DFT results

PBEsol run on PbGe [I-4m2] finished: DOS near E_F (about ±0.2 eV) = 0.494 states/eV per atom, Fermi velocity averaged over the Fermi surface = 11.90 10⁵ m/s
HSE06 run on Ba2B3S6I [R32] finished: formation enthalpy = -1.20 eV per atom
PBEsol run on HgZn3Se2Te2 [Pmm2], biaxially strained by +0.5% in the (001) plane finished: total energy per atom referenced to zero strain = 0.153 meV atom⁻¹, mean biaxial stress (tension positive) = 0.301 GPa
r2SCAN+rVV10 run on AlPS4 [I222] finished: electron effective mass for density of states calculations = 1.229 m_e, electron effective mass in the lightest direction = 0.678 m_e, m*_e along the heaviest axis = 2.704 m_e, smallest vertical energy difference between the electron band and the next band near the CB edge = 1.44 eV, valence-band DOS effective mass = 3.087 m_e, effective hole mass m_h* along the direction of smallest mass = 1.479 m_e
HSE06 run on SrSn [Cmcm] finished: theoretical VBM–CBM gap = 0.00 eV
GW (G₀W₀@PBE) run on zinc blende LiI finished: theoretical lowest direct bandgap = 6.382 eV [observed: LiI (NaCl structure, Fm-3m): band gap 6.1 eV]
r²SCAN run on Li15Cu8Si8 [R3m] finished: formation enthalpy = -0.27 eV per atom
HSE06@PBE run on (0001) hexagonal LaCl3 surface [P63/m], d_slab = 4.4 Å finished: surface IP = 9.25 eV
PBEsol run on Li6Co7Al16 [Fm-3m] finished: net magnetic moment μ = 0.00 Bohr magnetons per atom
rev-vdW-DF2 run on Tb2O2BrCl [P4/nmm] (remark: 4f moments left out) finished: areal magnetization of an isolated monolayer = 0 μB per nm²
r²SCAN run on C15 Laves phase TaV2 finished: DOS near E_F (about ±0.2 eV) = 1.296 states/eV per atom, ħω_p (directional average) = 3.231 eV, ρ_0λ averaged over transport directions = 8.742 10⁻¹⁶ Ω m²
PBE run on MgAu [Pm-3m], on the lattice of MgPd finished: DOS near E_F (about ±0.2 eV) = 0.255 states/eV per atom, Fermi velocity averaged over the Fermi surface = 13.19 10⁵ m/s
r2SCAN+U+rVV10 run on Cs2MnCrCl6 [I4/mmm] finished: formation enthalpy = -1.88 eV per atom
PBEsol run on Rb2CuCl4 [Cmce], (001) biaxial strain, ε_∥ = +2%, ε_⊥ = 0 finished: net magnetic moment μ = 0.14 Bohr magnetons per atom
HSE06@PBE run on SnSi3C4 [P-43m] finished: theoretical VBM–CBM gap = 2.53 eV
PBE run on bimetallic Rh/Ru(0001) surface subjected to +1.5% strain at a temperature of 120 °C finished: normalized first moment of the d-projected DOS = -2.02 eV, minimum energy change for swapping with a second-layer atom = 0.40 eV, adsorption energy of CO = -1.66 eV, C–O stretching mode of atop-bound CO = 2021 cm-1, θ(CO) = 0.75 ML
PBEsol run on ZnSe [Cmc21] finished: theoretical VBM–CBM gap = 1.27 eV [observed: ZnSe (zincblende, F-43m): band gap 2.67 eV]
r2SCAN+rVV10 run on LuHf3N5 [Cm] finished: net magnetic moment μ = 0.00 Bohr magnetons per atom
r2SCAN, for the best-conducting or the mean polarisation run on CaZnGa [P-6m2] (remark: above a zero of ε1 at 2.59 eV that is too damped to count) finished: ħω_p of the lowest plasmon (most conductive polarisation or polarisation average) = 5.11 eV
r2SCAN+rVV10 run on InGaS2 [R3m] finished: formation enthalpy = -0.74 eV per atom
PBEsol run on trigonal Mg3Sb2, at 1 GPa finished: ΔV/V = -2.091 %
PBEsol run on ScAl2GaN4 [R-3m] finished: ε_s = 32.9
PBE+D3(BJ) run on rock salt MgS finished: cell volume per atom = 17.6 Å^3/atom [observed: volume 17.61 Å³/atom (diffraction)]
HSE06+D3(BJ) run on B1 CsCl finished: theoretical lowest direct bandgap = 6.378 eV [observed: CsCl (Pm-3m): band gap 8.1 eV]
PBEsol run on rock-salt SrS [Fm-3m] finished: Hill-averaged shear modulus G_H = 34.62 GPa, modulus of elasticity (Hill average) = 85.38 GPa, elastic constant C11 = 123.1 GPa, elastic constant C12 = 18.38 GPa, elastic constant C44 = 26.09 GPa, Poisson's ratio from the Hill-averaged bulk and shear moduli = 0.233
PBE run on tetragonal PtS finished: theoretical VBM–CBM gap = 0.20 eV [observed: band gap 0.64 eV (thermal gap)]
PBE run on LiBe2BO4 [Pmn21] finished: formation enthalpy = -2.55 eV per atom
r²SCAN run on Sr2MnOsO6 [P4/m] (remark: the magnetic order is undecided) finished: net magnetic moment μ = 0.20 Bohr magnetons per atom
r2SCAN+rVV10 run on Mo2SbS2 [P21/m] finished: D_calc = 6.64 g/cm^3, formation energy with respect to competing phases = -13 meV atom⁻¹, cohesive energy E_c = 4.81 eV per atom, DOS at the Fermi level = 0.36 per eV per atom
HSE06 run on Li5SrBeN3 [C2/m] finished: theoretical smallest direct band-gap energy E_g,dir = 1.88 eV
r²SCAN run on Ga2O3 [R3m] finished: optical dielectric constant = 3.96 [observed: Ga2O3 (C2/m): electronic permittivity 3.61]
r²SCAN run on Ni3Sn4 [C2/m] finished: cell volume per atom = 17.7 Å^3/atom [observed: volume 17.86 Å³/atom (diffraction)]